| Crystal | Symmetry | System | Theory | Remark | Result | experiment |
|---|---|---|---|---|---|---|
| Mn2O4B | P21/c | - | r2SCAN+U and HSE06 | - | highest polar longitudinal frequency 1406 cm-1 | - |
| MgHfZrPd | P4mm | (101) surface, ending in half a plane of Hf over Zr | r2SCAN meta-GGA | - | work function 3.51 eV | - |
| IrCo5 | C2/m | - | r2SCAN meta-GGA | - | site moments (Ir) 0.84 μB | - |
| Mo3VTa2(101) slab | P4/mmm | 11.9 Å thick film | HSEsol | - | calculated band gap 0.00 eV | - |
| Th3N4 | R-3m | - | AM05 | - | formation energy -1.58 eV per atom | formation enthalpy -1290 kJ/mol (298 K, direct measurement of the heat of formation) |
| BaAs2 | Pc | holes | HSE06 + SOC | - | Seebeck coefficient at 300 K (doping 1e+18 per cm³) 640 μV/K; Seebeck coefficient at 300 K (doping 1e+19 per cm³) 442 μV/K; Seebeck coefficient at 300 K (doping 1e+20 per cm³) 251 μV/K; Seebeck coefficient at 300 K (doping 1e+21 per cm³) 88 μV/K | - |
| Nb4Na2O11 | Cc | - | r2SCAN meta-GGA | - | spontaneous polarisation 18.2 μC/cm²; switching barrier upper bound 1.5 meV/atom; polar well depth upper bound 1.5 meV/atom; ideal switching field upper bound 1.7 MV/cm; non-polar reference's energy above the crystal 1.5 meV/atom | - |
| AlN | - | H migration by the interstitial mechanism, wurtzite, charge -1 | CCSD(T) embedded in RPA+ | this method missed its lab check | migration barrier (along [0 0 1]) 1.89 eV | - |
| V2Ru | - | (0001) film, about 13 Å thick ({111} on the underlying cubic axes), with Ta for the outermost V | vdW-DF3-opt2 | - | density of states within about 0.2 eV of the Fermi level 0.809 states/eV per atom | - |
| cubic ScAl3(111)/tetragonal BaCu2O2(100) junction | - | - | r2SCAN+rVV10 | this method failed a lab check: work of separation | work of separation 1.53 J/m² | - |
| Hg3AsS4Br | P63mc | - | vdW-DF3-opt2 | - | formation energy -0.22 eV per atom | - |
| Pt19OsNi16Co4 | I4/m | - | r2SCAN meta-GGA | - | magnetic moment 0.79 μB per atom | - |
| BiAsS3 | Pnma | conduction electrons | r2SCAN + SOC | The undoped crystal's own electrons and holes change the coefficient by 10 μV/K or more up to 10¹⁸ per cm³ at 900 K, and the second set's often at heavier doping and lower temperature too. Those values hang on the gap, and on giving electrons and holes the same relaxation time. r2SCAN usually makes a gap too narrow. HSE06 gives these bands a gap of 1.29 eV | highest power factor over relaxation time (300 K) 8.5 ×10¹⁰ W/(m K² s); highest power factor over relaxation time (600 K) 17 ×10¹⁰ W/(m K² s); highest power factor over relaxation time (900 K) 23 ×10¹⁰ W/(m K² s) | - |
| orthorhombic Cu5CsS3 | - | - | r2SCAN meta-GGA | - | formation energy -0.48 eV per atom | - |
| KCo2CrCl8 | R-3 | - | r2SCAN+U+rVV10 shifted to the HSE06 gap | - | refractive index at long wavelengths 1.87; electronic permittivity 3.51; refractive index at 589 nm 1.94; birefringence at long wavelengths 0.018; birefringence at 589 nm 0.029; Abbe number 14 | - |
| Rh4ScLa2Sb3 | P-4m2 | - | r2SCAN meta-GGA | - | electrons per atom (filled shells, Rh 4d) 8.5; band centre from the Fermi level (filled shells, Rh 4d) -2.62 eV; electrons per atom (filled shells, Sb 5s) 1.5; band centre from the Fermi level (filled shells, Sb 5s) -10.27 eV; electrons per atom (filled shells, Sb 5p) 3.4; band centre from the Fermi level (filled shells, Sb 5p) -3.78 eV | - |
| Bi3SeS3 | P21/m | hole transport | HSE06 + SOC | - | Seebeck coefficient at 900 K (doping 1e+18 per cm³) -9 μV/K; Seebeck coefficient at 900 K (doping 1e+19 per cm³) -9 μV/K; Seebeck coefficient at 900 K (doping 1e+20 per cm³) -10 μV/K; Seebeck coefficient at 900 K (doping 1e+21 per cm³) -20 μV/K | - |
| Ca2RhPd3Ge4 | P-4m2 | - | r2SCAN meta-GGA | - | states at the Fermi level per eV per atom of its element (Ca 3d) 0.32; states at the Fermi level per eV per atom of its element (Rh 4d) 0.62; states at the Fermi level per eV per atom of its element (Pd 4d) 0.25; states at the Fermi level per eV per atom of its element (Ge 4s) 0.044; states at the Fermi level per eV per atom of its element (Ge 4p) 0.43 | - |
| ScCoGa4 | Cmcm | - | r2SCAN meta-GGA | - | permittivity at 633 nm (ε1) 1.9; permittivity at 633 nm (ε2) 27 | - |
| IrNiSr3O6 | R-3c | - | r2SCAN+U | without LO-TO splitting | highest zone-center phonon 655 cm⁻¹ | - |
| PtCd2Na3O6 | C2/m | - | r2SCAN meta-GGA | - | plasma frequency 1.27 eV; rms Fermi velocity 1.38 ×10⁵ m/s; resistivity times mean free path 46.5 ×10⁻¹⁶ Ω m²; lowest plasma frequency 0.89 eV; highest plasma frequency 1.45 eV; resistivity times mean free path along best axis 38.4 ×10⁻¹⁶ Ω m² | - |
| Al0.3125Ga0.6875As0.5P0.5/GaAs0.8125P0.1875 on GaAs(001) | - | - | HSE06 + SOC | - | electron barrier from the first layer into the second -0.0977 eV; hole barrier from the first layer into the second -0.279 eV; calculated first layer's gap 1.84 eV; calculated second layer's gap 1.46 eV | - |
| P4/nmm CuMnAs(001) on Pm-3m SrTiO3(100) | - | - | r2SCAN+rVV10 with HSE06 band edges | this method failed a lab check: a barrier's change between two metals on one substrate | electron barrier 0.275 eV; hole barrier 3.06 eV | - |
| PtRh5(110) slab | P4/mmm | 7.6 Å thick film | r2SCAN meta-GGA | - | density of states within about 0.2 eV of the Fermi level 1.804 states/eV per atom | - |